Simulation summary

Within r2SCAN, intermetallic MnCoGa2 (I4/mmm) is found to have a largest atom-resolved magnetic moment of 3.54 μB, a magnetization of 0.00 T, an abs(P(EF)) of 0.0 % and an energy by which FM order is favored over the best competing order of -3 meV per magnetic atom. Experimentally, MnCoGa2 (Fm-3m) has a saturation moment per atom of 0.335 μB (5 K, magnetometry).
Within PBE, PbCl2 (lead chloride) (P42/mnm) is found to have a static dielectric constant ε0 of 20.4. As measured, PbCl2 (Pnma) has a static permittivity of 32.2 (298 K).
Within r²SCAN+rVV10, In2HSe3Cl (Cm) is found to have a ρ_calc of 4.38 g/cm³, a decomposition energy ΔEd (compound minus competing phases) of 83 meV per atom and an E_coh of 3.03 eV atom⁻¹.
rock-salt LiCl (Fm-3m) (+3.6% biaxial strain in the (001) plane) was studied in HSE06@PBE, where its theoretical bandgap energy equals 7.52 eV. As measured, unstrained LiCl (NaCl structure, Fm-3m) has a band gap of 9.5 eV (approximate value).
Within r²SCAN+rVV10, TiHfSiGe (Pm) (remark: doubtful: it includes the strain energy of another functional's geometry) is found to have an E_form of -0.76 eV atom⁻¹.
A sheet of 4H-SnS2 (P63mc) (4L) was studied in PBE+D3(BJ), where its energy of cleavage equals 0.34 J/m^2.
LiScIrGe (lithium scandium iridium germanide) (F-43m) was studied in PBEsol with the coupling to phonons, where its electronic specific heat coefficient γ equals 10.17 mJ/(mol K²).
SrThO3 (Pnma) was studied in r2SCAN, where its ρ_calc equals 7.20 g/cm³, its decomposition energy ΔEd (compound minus competing phases) equals 76 meV per atom and its E_coh equals 6.88 eV atom⁻¹. In experiments on it, the density is 7.07 g/cm³ (orthorhombic perovskite, theoretical density).
Within r2SCAN, ZrSc2O2S2 (P63/mmc) is found to have a volume per atom of 14.8 Å³ per atom.
A (010) film of AuCuSn2 (about 11 Å thick ({0001} on the underlying hexagonal axes), with In for the outermost Sn) was studied in PBE (remark: doubtful), where its DOS within ~0.2 eV of EF equals 0.546 states/eV per atom.
NaZn(CO3)(OH) (Pc) was studied in r2SCAN, where its ρ_calc equals 3.28 g/cm³, its decomposition energy ΔEd (compound minus competing phases) equals -1 meV per atom and its E_coh equals 4.59 eV atom⁻¹.
KAuO (potassium gold oxide) (I4/mmm) was studied in PBE, where its ρ_calc equals 6.11 g/cm³ and its E_coh equals 3.22 eV atom⁻¹.